Simulation summary

With MN12-L, we obtain for NiAs-type MgTe [P63/mmc] (-1% uniaxial strain along [11-20]) a calculated smallest direct gap of 3.295 eV. In experiments on unstrained MgTe (F-43m), the band gap is 3.5 eV (quoted in the Experimental column of Table 1).
With r2SCAN+rVV10, we obtain for LiAgTcBr6 [P-31c] an electron density of states mass of 4.2 m_e, an effective density of conduction states at 300 K of 2.1e+20 per cm³, a distance to the next conduction band of its spin of 0.00 eV, a hole mass of 1.7 m_e, a hole density of states mass of 1.6 m_e and an effective density of valence states at 300 K of 5e+19 per cm³.
With r2SCAN+rVV10, we obtain for hexagonal Bi2NiY6 [P-62m, #189] a shear modulus of 37.3 GPa, a Young's modulus of 93.4 GPa, a Poisson ratio of 0.25, a density of 6.73 g/cm³, a hydrostatic bulk modulus of 62.2 GPa and a universal anisotropy index of 0.15.
With r2SCAN+rVV10, we obtain for orthorhombic CuInTe2 (copper indium telluride) [Pmn2_1, #31] a volume of 29.9 Å³ per atom. As measured, CuInTe2 (I-42d) has a volume of 29.33 Å³/atom (diffraction).
Calculations on Li3Co3MnO8 [C2/m] with r2SCAN+U yield an electrons per atom (filled shells, Co 3d) of 7.2, a band centre from the valence band top (filled shells, Co 3d) of -2.08 eV, an electrons per atom (filled shells, Mn 3d) of 4.8, a band centre from the valence band top (filled shells, Mn 3d) of -4.44 eV, an electrons per atom (filled shells, O 2p) of 5.0 and a band centre from the valence band top (filled shells, O 2p) of -3.43 eV.
Calculations on orthorhombic NdBaNaSi3O9 [P2_12_12_1, #19] with r2SCAN shifted to the HSE06 gap yield a refractive index at long wavelengths of 1.67, an electronic permittivity of 2.80, a refractive index at 589 nm of 1.69, a birefringence at long wavelengths of 0.012, a birefringence at 589 nm of 0.012 and a Abbe number of 64.
With r2SCAN, we obtain for rhombohedral CsClF6 [R-3, #148] a lattice constant a of 7.786 Å, a lattice constant c of 7.880 Å, a density of 3.400 g/cm³, a mean distance to the nearest neighbour of 1.964 Å, a shortest distance from Cl to its first shell of neighbours of 1.797 Å and a longest distance from Cl to its first shell of neighbours of 1.797 Å.
With r2SCAN+rVV10, we obtain for cubic Al7Cu16Zr6 [Fm-3m, #225] a work of adhesion to MgO(001) by r2SCAN+rVV10 of 1.47 J/m² and a wetting ratio with MgO(001) by r2SCAN+rVV10 of 0.34.